Computed values

According to r2SCAN, LiSc(CN2)2 in Pbcn has a mean Li Bader volume of 3.5 Å3, a mean Sc Bader volume of 8.8 Å3, a mean C Bader volume of 6.2 Å3 and a mean N Bader volume of 16.8 Å3.
According to r2SCAN+rVV10, KNbH2Cl8 in P-1 (remark: without LO-TO splitting) has a top zone-centre optical mode of 2635 cm^-1.
At the r2SCAN level, Ca3NF3 in Pm-3m (at 300 K) shows a cutoff frequency for 50% of the phonon heat transport of 88 cm^-1 and a cutoff frequency for 90% of the phonon heat transport of 211 cm^-1.
At the r2SCAN shifted to the HSE06 gap level, NaNpO2(AsO4) in P-1 shows a threshold energy for direct absorption of 1 per micrometer of 4.98 eV, a calculated absorption onset relative to the band gap of 1.26 eV, a threshold energy for direct absorption of 10 per micrometer of 5.42 eV, an α_direct at λ = 589 nm of 0.00 per μm and an ideal solar cell efficiency for a 0.5 μm thick absorber with direct absorption only of 0.0 %.
At the r2SCAN+SOC level, holes in CuHg2InS4 in Pmn21 (remark: The undoped crystal's own electrons and holes change the coefficient by 10 μV/K or more up to 10¹⁹ per cm³ at 300 K, up to 10²⁰ at 600 K and up to 10²⁰ at 900 K, and the second set's often at heavier doping and lower temperature too. Those values, of which some even have their sign reversed, hang on the gap, and on giving electrons and holes the same relaxation time. r2SCAN usually makes a gap too narrow. HSE06 gives these bands a gap of 0.73 eV) shows a (S²σ/τ)_max at T = 300 K of 9.0 ×10¹⁰ W/(m K² s), a (S²σ/τ)_max at T = 600 K of 22 ×10¹⁰ W/(m K² s) and a (S²σ/τ)_max at T = 900 K of 28 ×10¹⁰ W/(m K² s).
When Bi1.5In0.5Se3 (alloy, R-3m) is measured, the band gap is 0.6 eV (film, optical). According to r2SCAN+rVV10, Bi3InSe6 in R3m has a calculated band gap E_g of 0.78 eV.
According to LDA, a neutral vacancy on the Mn sublattice (14-fold site) in Mn6BGe2 in P-62m (27-atom cell) has a DOS near E_F (about ±0.4 eV) of 0.836 states/eV per atom, an electron spin polarization in an energy window around E_F of -9.29 %, a total spin magnetic moment of the cell of 47.71 μB and a largest local magnetic moment (spin contribution) of 3.288 μB.
At the PBEsol level, KCd2GaSe4 in I-4 shows a softest optical mode frequency at q = 0 (negative if unstable) of 26.22 cm^-1.
At the r2SCAN level, Ti3Ga5 in Cmcm shows a resistivity × MFP, worst axis of 22.3 ×10⁻¹⁶ Ω m².
According to r2SCAN, NdVGe3 in P63/mmc has an orbital-resolved DOS at E_F for Nd 5d (eV⁻¹ per Nd atom) of 0.060, an orbital-resolved DOS at E_F for V 3d (eV⁻¹ per V atom) of 0.46, an orbital-resolved DOS at E_F for Ge 4s (eV⁻¹ per Ge atom) of 0.002 and an orbital-resolved DOS at E_F for Ge 4p (eV⁻¹ per Ge atom) of 0.061.
At the r2SCAN+rVV10 level, a film of trigonal TiTe2(0001) on cubic ZnS(111)A (remark: this method failed a lab check: work of separation) shows a work of separation of 0.44 J/m².
Experiment gives SrNi2P2 (phase not stated) a band gap of 0 eV (a metal, no gap). At the HSE06 level, SrNi2P2 in I4/mmm shows a calculated band gap E_g of 0.00 eV.
At the r2SCAN+rVV10 with HSE06 band edges level, the hexagonal Be(0001)/CrVO4-type InVO4(011) contact (remark: this method failed a lab check: a barrier's change between two metals on one substrate) shows a Schottky barrier Φ_n of 0.637 eV and a Schottky barrier Φ_p of 4.01 eV.
At the r2SCAN+rVV10 level, La4GeAs2 in I-42d shows a reflectance at 450 nm of 39 %, a reflectance at 550 nm of 32 %, a reflectance at 633 nm of 34 % and a reflectance at 650 nm of 37 %.
According to r2SCAN, Mg7Si8O22(O2) in C2/m has an electron DOS mass m_de of 10 m₀, an effective conduction band density of states (300 K) of 7.9e+20 cm⁻³, an energy separation to the next conduction band of 0.82 eV, an effective hole mass for density of states calculations of 24 m₀, a N_v at 300 K of 3e+21 cm⁻³ and a valence-band separation E_v1 − E_v2 of 0.70 eV.
At the r2SCAN+U level, Ca2VO3 in Immm shows a net magnetic moment μ of 0.00 μB per atom.